Crystal & Symmetry & System & Method & Result & experiment \\
\hline
Br2MgSb2 & R-3m & - & HSE06 & calculated band gap 1.5 eV & - \\
Cl6MoTl & R3 & - & r2SCAN+U+rVV10 & largest atomic moment 2.10 μB; magnetisation 0.00 T; lead of parallel spins over the best other order -20 meV per magnetic atom & - \\
rutile F2Mg & - & uniaxially strained by +2% along [001] & PBEsol+D3 & electron effective mass 0.52 m_e & - \\
KF & Fm-3m & - & PBEsol & Poisson's ratio (Hill average) 0.272; longitudinal speed of sound in a polycrystal 4.759 km/s; transverse speed of sound in a polycrystal 2.665 km/s; elastic Debye temperature 332.7 K & Poisson's ratio 0.27 (rock salt, 298 K, Hill average of single-crystal constants, ultrasonic pulse), longitudinal speed of sound 4.63 km/s (rock salt, polycrystal), transverse speed of sound 2.548 km/s (NaCl structure, polycrystal, derived from elastic constants and density, VRH average), Debye temperature 336 K (from elastic constants at 4.2 K) \\
C2NiTh2 & I4/mmm & - & r2SCAN & density 10.40 g/cm³; energy above competing phases -56 meV/atom; cohesive energy 6.82 eV/atom; states at Fermi level 0.26 per eV per atom & - \\
AgCdLa & P-62m & pH: 7 & a Pourbaix diagram (r2SCAN, with tabulated energies of ions and oxides) & driving force to decompose in water at pH 7 and 1.23 V 4.00 eV per atom; share of its atoms other than O and H that dissolve or leave as gas at pH 7 and 1.23 V 100 %; volume of the solids with oxygen that it turns into at pH 7 and 1.23 V, over its own 0.0 & - \\
AsH8Na2O10P & Pm & under 9 GPa pressure & PBEsol & hole mass (harmonic mean over directions) 3.246 m_e & - \\
C2TiW & R-3m & - & r2SCAN & density 10.42 g/cm³; cohesive energy 7.47 eV/atom; states at Fermi level 0.29 per eV per atom & - \\
α-GaGeTe & - & 2D sheet, thickness of 2 layers & LDA & cleavage energy 0.2 J/m2 & - \\
chalcopyrite-type P2SnZn & - & - & HSE06 & volume 23 Å³/atom & - \\
HfPt2Te2 & R-3m & - & optB88-vdW & density 11.37 g/cm³; states at Fermi level 0.64 per eV per atom & - \\
Ag3CsP2Rb2 & R-3m & - & HSEsol & volume 29 Å³/atom & - \\
C2HfSi & R3m & -0.5% (0001) biaxial strain & HSE06@PBE & calculated band gap 2.0 eV & - \\
ordered CdS0.5Se0.5 & R3m & neutral Se antisite on the S site (Se_S), supercell size: 28 atoms & HSE06@PBE & calculated widest gap near the Fermi level 1.407 eV; calculated gap between filled and empty levels 1.407 eV & - \\
Cu3Au-type HfIr3 & - & +1.2% (001) biaxial strain & r2SCAN & volume 16 Å³/atom & unstrained HfIr3 (Pm-3m): volume 15.23 Å³/atom (diffraction) \\
zinc blende InP & - & uniaxially strained by -1% along [111] & LDA & lowest optical phonon at the zone centre (negative if imaginary) 310.8 cm⁻¹ & - \\